Computed values

hybrid DFT (HSE06) run on Ca₁₀(PO₄)₆Te (P3̄) finished: calculated electronic band gap = 4.6 eV
hybrid DFT (HSE06) run on TaMo₂VSi₄ (Pmm2) finished: calculated electronic band gap = 0.0 eV
hybrid DFT (HSE06) run on YTaN₂ (P6₃/mmc) finished: calculated electronic band gap = 0.0 eV
hybrid DFT (HSE06) run on CuMg₁₄VO₁₆ (Pmmm) finished: calculated electronic band gap = 0.0 eV
HSE06+D3(BJ) run on NaTaOCl₄ (C2), (100)-plane biaxial strain: -1.6% finished: calculated electronic band gap = 4.0 eV
DFT (r2SCAN) run on Mn4GaSnC2 (P-6m2) finished: calculated electronic band gap = 0.0 eV
hybrid DFT (HSE06) run on TaIrAl (P6̄2m), (101̄0) surface, 12.8 Å thin film finished: calculated electronic band gap = 0.0 eV
hybrid DFT (HSE06) run on Nd₂ONCl (P3m1) (remark: 4f levels left out) finished: calculated electronic band gap = 3.5 eV
hybrid DFT (HSE06) run on Li₂CeHfSe₄ (P2/m) finished: calculated electronic band gap = 0.0 eV
DFT (r2SCAN) run on SrGa2Al4 (Cmmm) finished: calculated electronic band gap = 0.0 eV
hybrid DFT (HSE06) run on C₁₄H₃₈N₄NiO₁₀ (P1̄) finished: calculated electronic band gap = 2.8 eV
hybrid DFT (HSE06) run on RuRhNiIr (Cmm2) finished: calculated electronic band gap = 0.0 eV
hybrid DFT (HSE06) run on Mn₃Co₃Ni₂ (Immm), +3% biaxial (100) strain at constant perpendicular cell length finished: calculated electronic band gap = 0.0 eV
hybrid DFT (HSE06) run on NaCaAlH2F4 (P321) finished: calculated electronic band gap = 5.1 eV
GW (G0W0 from HSE06) run on NaAlPb₂O₆ (R3) finished: calculated electronic band gap = 2.2 eV
GW (G0W0 from r2SCAN) run on BaYAgSe₃ (Cmcm) finished: calculated electronic band gap = 2.5 eV
DSH run on YCl₃ (Pmmn) finished: calculated electronic band gap = 6.7 eV
PBE0 run on Sr2Hf7O16 (R-3) finished: calculated electronic band gap = 6.9 eV
M06-2X run on LiGeP (P3m1) finished: calculated electronic band gap = 3.2 eV
DD-r2SCANH run on Al₄CN₂O (I4̄2m), pressurized to 6 GPa finished: calculated electronic band gap = 3.8 eV
rev-vdW-DF2 run on C₁₁H₂₄Cl₆Ga₂Te₂ (P1̄), pressurized to 1 GPa finished: calculated electronic band gap = 3.8 eV
HSE06+D3 run on C26H16Se2 (P21/c) finished: calculated electronic band gap = 2.9 eV
PBEsol+DMFT run on Sb2CrO2S3 (I4/mmm) finished: calculated electronic band gap = 0.0 eV
DFT (r2SCAN) run on Ba4Ir3NbO12 (R-3m) finished: calculated electronic band gap = 0.3 eV
GW (G0W0 from r2SCAN) run on ScGeBiTe4 (R3m) finished: calculated electronic band gap = 1.1 eV
hybrid DFT (HSE06) run on CaCrOTe₂ (C2/m) finished: calculated electronic band gap = 0.0 eV
G0W0 from HSE06 run on HgIn2Se4 (I-4), on the r2SCAN+rVV10 structure finished: calculated electronic band gap = 1.8 eV [observed: band gap 1.45 eV]
HISS+SOC run on LaPd₂SbAs (P4/nmm) finished: calculated electronic band gap = 0.0 eV
hybrid DFT (HSE06) run on ZrW₂C₂ (Immm) finished: calculated electronic band gap = 0.0 eV
hybrid DFT (HSE06) run on AgNiTc2O8 (C2/m) finished: calculated electronic band gap = 0.0 eV
r2SCAN+U run on Li4Ni3SnO8 (C2/m) finished: calculated electronic band gap = 0.4 eV
hybrid DFT (HSE06) run on Sn₂Te₃ (Pnma) finished: calculated electronic band gap = 0.4 eV